Entropy at 300 K: theory against experiment

fcc Pb. Calculations give 64.15 J/(K mol Pb) with PBE, 64.95 J/(K mol Pb) with PET-OMAD-S (machine-learned potential), 61.56 J/(K mol Pb) with LDA, 66.23 J/(K mol Pb) with r2SCAN and 62.2 J/(K mol Pb) with PBEsol. Measurements give 64.81 J/(mol K) (standard entropy, cubic, 298 K), 64.79 J/(mol K) (standard entropy, 298 K), 64.8 J/(mol K) (standard entropy, 298.15 K, evaluated compilation) and 65 J/(mol K) (standard entropy, cubic, 298 K).

CaCN2 (R-3m). Calculations give 71.12 J/(K mol CaCN2) with PBEsol, 68.6 J/(K mol CaCN2) with LDA, 73 J/(K mol CaCN2) with PET-OMAD-S (machine-learned potential) and 69.4 J/(K mol CaCN2) with r2SCAN. Measurements give 81.6 J/(mol K) (standard entropy, F5_1, 298 K).

FeAsS (P21/c). Calculations give 61.62 J/(K mol FeAsS) with r2SCAN, 63.24 J/(K mol FeAsS) with PET-OMAD-S (machine-learned potential) and 61.14 J/(K mol FeAsS) with PBEsol. In the lab it is 68.5 J/(mol K) (standard entropy, arsenopyrite, 298 K).

Ga (Cmce). Calculations give 40.72 J/(K mol Ga) with PBEsol and 41.7 J/(K mol Ga) with PET-OMAD-S (machine-learned potential). Experiment gives 40.88 J/(mol K) (standard entropy, α, orthorhombic, 298 K).

hexagonal NbSi2. Calculations give 63.75 J/(K mol NbSi2) with PBEsol and 66.99 J/(K mol NbSi2) with PET-OMAD-S (machine-learned potential). Experiment gives 69.9 J/(mol K) (standard entropy, hexagonal, 298 K).

dyscrasite (Ag3Sb) (Pmm2). Calculations give 194.8 J/(K mol Ag3Sb) with PBEsol. Experiment gives 195.9 J/(mol K) (standard entropy, 298.15 K, solid-state galvanic cell).

chalcopyrite CuInSe2. Calculations give 158.7 J/(K mol CuInSe2) with PBEsol, 159 J/(K mol CuInSe2) with r2SCAN and 162.2 J/(K mol CuInSe2) with PET-OMAD-S (machine-learned potential). In the lab it is 158.2 J/(mol K) (standard entropy, 298.15 K, adiabatic calorimetry) and 163 J/(mol K) (standard entropy, 298 K, EMF).

cotunnite-type BaBr2. Calculations give 148.9 J/(K mol BaBr2) with PBEsol. Experiment gives 35 cal/(mol K) (standard entropy, 298 K), 146 J/(mol K) (standard entropy, 298 K) and 149 J/(mol K) (standard entropy, 298 K).